Simulation summary

Compound	Symmetry	Case	Theory	Remark	Electronic heat capacity coefficient γ [mJ/(mol K²)]	measured
VW3Te8	#187	-	PBEsol+DMFT	-	19.16	-
Al5Zn2Ti	#12	+2% (010) biaxial strain	PBEsol+DMFT	-	6.816	-
Y4Ru2Ag	-	(0001) film, about 8 Å thick (on the ordered crystal's own axes), with Gd for the outermost Y	PBEsol+DMFT	-	8.134	-
Ta3TiB4	#25	under uniaxial strain of -2.4% in the [001] direction	PBEsol+DMFT	-	4.152	-
NiCoP	#129	-	PBEsol+DMFT	-	1.491	-
Ni2KS2	#139	-	PBEsol+DMFT	-	24.295	Sommerfeld coefficient = 68 mJ/(mol K²) (from 1.8 to 20 K, from the heat capacity, on a polycrystal)
CdTi2Br4	#12	-	PBEsol+DMFT	-	6.412	-
Mn5V4Nb	#123	(110) slab, film thickness 4.1 Å	PBEsol+DMFT	-	96.30	-
CuMnSc2Si4	#38	+1.2% (001) biaxial strain	PBEsol+DMFT	-	13.056	-
TiTe2 (titanium ditelluride)	#186	+1.5% (0001) biaxial strain	PBEsol+DMFT	-	4.803	-
Co4RhTa	#216	-	PBEsol+DMFT	-	68.46	-
AuCrZr2	#225	in the Zr2MoAu lattice	PBEsol+DMFT	-	27.988	-
Co5NiGe3	#193	-	PBEsol+DMFT	-	45.990	-
AlNb	#65	-	PBEsol+DMFT	-	2.370	-
Pd2Te3	#166	-	PBEsol+DMFT	-	6.440	-
ZrTi2O	Imma	-	PBEsol+DMFT	doubtful: the cells may differ in a second way, such as a distortion that only some of them made, so their differences needn't come from the stated change	4.824	-
WPt2Ni	I-4m2	-	PBEsol+DMFT	-	6.644	-
NiFeP	#189	-	PBEsol+DMFT	-	32.76	-
PtCoSe4	#10	atomically thin sheet, 2-layer	PBEsol+DMFT	-	9.810	-
Ru3Ge	P63/mmc	-	PBEsol+DMFT	-	19.820	-
VNbTe4	#164	3/3 superlattice	PBEsol+DMFT	-	22.122	-
SnRh3	#221	(111) slab, film thickness 6.8 Å	PBEsol+DMFT	-	10.136	-
InV4C2Sb	#187	(11-20) slab, film thickness 4.6 Å	PBEsol+DMFT	-	15.440	-
CoIr4	#166	-	PBEsol+DMFT	-	23.420	-